Crystal; Space group; Case; Theory; Remark; Result; measured
Zn2Ga5; C2/c, No. 15; -; r2SCAN; -; "imaginary part of the interband dielectric function at 3 eV 11; imaginary part of the interband dielectric function at 5 eV 1.9"; -
NaCu2CmF8; I422, No. 97; -; r2SCAN+U; -; "E_hull 1 meV/atom; crystallographic density Dx 5.90 g cm⁻³; total magnetization 5 μB per formula unit; formation energy per atom including spin-orbit coupling -2.867 eV per atom"; -
ilmenite-type MgTiO3; -; +3% biaxial strain in the (11-20) plane; rigid-ion Morse (force field); -; mean atomic volume 11.0 Å3/atom; unstrained MgTiO3 (R-3): volume 10.26 Å³/atom (diffraction)
amorphous Ag21Sb9Te70; -; -; r2SCAN+rVV10; a learned potential made the glass; "dens. 6.539 g cm⁻³; Young's modulus E 29.2 GPa; mean coordination 3.65; avg. bond length 2.883 angstrom; formation energy relative to the pure elements 0.0367 eV per atom"; -
PuICl6; C2/m, No. 12; -; r2SCAN+rVV10; -; magnitude of ms(Pu) with SOC 3.04 Bohr magnetons; -
cubic Na2Se(111)/rhombohedral GeSb2Te4(0001) heterojunction; -; -; r2SCAN+rVV10 with HSE06 band edges; -; band offset VBM(Na2Se) − VBM(GeSb2Te4) -0.65 eV; -
Ba5As2O2; Ima2, No. 46; -; HSE06 + spin-orbit coupling; -; "conductivity-to-relaxation-time ratio (undoped, a direction, 900 K) 0.00021 ×10¹⁸ per Ω m s; b-axis electrical conductivity per relaxation time σ/τ of the undoped material at 900 K 0.00014 ×10¹⁸ per Ω m s; intrinsic c-axis conductivity per unit relaxation time (σc/τ) at T = 900 K 0.00018 ×10¹⁸ per Ω m s"; -
La4RhO7; C2/m; -; r2SCAN; -; enthalpy of formation -3.19 eV per atom; -
Ba2GeAs2; P2_1/c, No. 14; -; r2SCAN; -; mean atomic volume 31.8 Å3/atom; -
SrAu2Al3; C2/m; -; r2SCAN; -; "imaginary part of the interband dielectric function at 3 eV 13; imaginary part of the interband dielectric function at 5 eV 4.7"; -
Hf2Pt2S3Se5; Cm; sheet, 1 layer; optB88-vdW; doubtful: it includes the strain energy of another functional's geometry; enthalpy of formation -0.81 eV per atom; -
LiFe2P3O10; P2_1/m, No. 11; -; r2SCAN+U; -; "E_hull 0.0 meV/atom; crystallographic density Dx 3.47 g cm⁻³"; -